First-principles data

Within PET-OMAD-S (machine-learned potential), TaSi in Pnma is found to have a lowest ω_opt(Γ) (< 0 if imaginary) of 115.2 cm-1.
HgCd3O4 in Pmmm was studied in DFT-PBEsol, where its lowest ω_opt(Γ) (< 0 if imaginary) equals 71.98 cm-1.
Within DFT-PBEsol, In2Ga3AlP6 in P3m1 is found to have a lowest ω_opt(Γ) (< 0 if imaginary) of 39.61 cm-1.
CuSO4 in I-4 was studied in DFT-HSE06 (remark: doubtful: the cells may be in different spin or electronic states, so their differences needn't come from the stated change), where its lowest ω_opt(Γ) (< 0 if imaginary) equals 115.0 cm-1.
Bi3InO in Pm-3m was studied in DFT (LDA) (remark: doubtful), where its lowest ω_opt(Γ) (< 0 if imaginary) equals -28.04 cm-1.
ZrFeRhGa in F-43m (at 9 GPa) was studied in PET-OMAD-S (machine-learned potential), where its lowest ω_opt(Γ) (< 0 if imaginary) equals 205.9 cm-1.
RbLi2F3 in I4/mmm was studied in PET-MAD-S 1.6+D3(BJ) (machine-learned potential), where its lowest ω_opt(Γ) (< 0 if imaginary) equals 121.6 cm-1, its isotropic average of the lattice thermal conductivity tensor at 300 K equals 4.258 W/mK and its isotropic average of the lattice thermal conductivity tensor at 300 K in the absence of isotopic disorder equals 4.277 W/mK.
Within DFT-r2SCAN, AuSbO4 in I-4 is found to have a lowest ω_opt(Γ) (< 0 if imaginary) of 150.2 cm-1, an isotropic average of the lattice thermal conductivity tensor at 300 K of 9.897 W/mK, a κ_L (⊥ c, 300 K) of 12.46 W/mK, a κ_ph ∥ c at 300 K of 4.772 W/mK and an isotropic average of the lattice thermal conductivity tensor at 300 K in the absence of isotopic disorder of 9.918 W/mK.
Within rVV10, TaMo3Se7Te in P3m1 (at 4.5 GPa) is found to have a lowest ω_opt(Γ) (< 0 if imaginary) of 21.60 cm-1.
Within DFT-r2SCAN, Cu2HgGeSe2Te2 in Fmm2 (+0.8% biaxial strain in the (010) plane) is found to have a lowest ω_opt(Γ) (< 0 if imaginary) of 27.23 cm-1.
Within DFT (LDA), ZnPbP2 in I-42d (+1% biaxial strain in the (001) plane) is found to have a lowest ω_opt(Γ) (< 0 if imaginary) of 64.90 cm-1.
Within DFT-r2SCAN, thortveitite-type Lu2Si2O7 (at 12 GPa) is found to have a lowest ω_opt(Γ) (< 0 if imaginary) of 87.65 cm-1, a ⟨ε_∞⟩ of 3.157 and an isotropically averaged refractive index n(λ → ∞) of 1.777. In the lab, Lu2Si2O7 (C2/m) shows a refractive index of 1.74 (Ce-doped).
Within DFT-r2SCAN, Mn3Pt2 in P4/mmm (+1% uniaxial strain along [100]) (remark: not the ground state; doubtful) is found to have a lowest ω_opt(Γ) (< 0 if imaginary) of 51.73 cm-1.
Within rVV10, NiPtAl2 in P4/mmm (+1.6% uniaxial strain along [001]) is found to have a lowest ω_opt(Γ) (< 0 if imaginary) of 89.57 cm-1.
Within r2SCAN+D3(BJ), Ta2Se in P4/nmm (+1.6% uniaxial strain along [100]) is found to have a lowest ω_opt(Γ) (< 0 if imaginary) of 44.01 cm-1.
Zr3C2N in I4/mmm was studied in SevenNet-l3i5 (machine-learned potential), where its lowest ω_opt(Γ) (< 0 if imaginary) equals 150.3 cm-1.
Within r2SCAN+D3(BJ), Sc2Se3 in C2/m is found to have a lowest ω_opt(Γ) (< 0 if imaginary) of 64.37 cm-1.
Within DFT (LDA), Ti2Ag in I4/mmm (+2% uniaxial strain along [100]) is found to have a lowest ω_opt(Γ) (< 0 if imaginary) of 135.1 cm-1.
ScRhSe in F-43m was studied in MACE-MPA-0 (machine-learned potential), where its lowest ω_opt(Γ) (< 0 if imaginary) equals 124.5 cm-1.
Within MACE-MPA-0 (machine-learned potential), Sm2Rh6BC in Fm-3m is found to have a lowest ω_opt(Γ) (< 0 if imaginary) of 78.98 cm-1.
Within DFT-PBEsol, kesterite-type Cu2ZnSnSe4 (at 1.5 GPa) is found to have a lowest ω_opt(Γ) (< 0 if imaginary) of 55.89 cm-1, an isotropic average of the lattice thermal conductivity tensor at 300 K of 7.595 W/mK, a κ_L (⊥ c, 300 K) of 7.630 W/mK, a κ_ph ∥ c at 300 K of 7.526 W/mK and an isotropic average of the lattice thermal conductivity tensor at 300 K in the absence of isotopic disorder of 7.720 W/mK. Experimentally, Cu2ZnSnSe4 (I-4) has a thermal conductivity of 3.75 W/(m K) (at slightly above 300 K, on a pressed powder). Experimentally, Cu2ZnSnSe4 (I-4) at ambient pressure has a thermal conductivity of 3.2 W/(m K) and a thermal conductivity of 3.3 W/(m K) (300 K).
NaBiHf2O6 in R3 was studied in HSE03+SOC, where its lowest ω_opt(Γ) (< 0 if imaginary) equals 88.39 cm-1.
Within DFT (LDA), Pb2SnSTe2 in P3m1 (at 6 GPa) is found to have a lowest ω_opt(Γ) (< 0 if imaginary) of 62.42 cm-1.
MnP-type ZrTe was studied in DFT-PBEsol, where its lowest ω_opt(Γ) (< 0 if imaginary) equals 76.42 cm-1.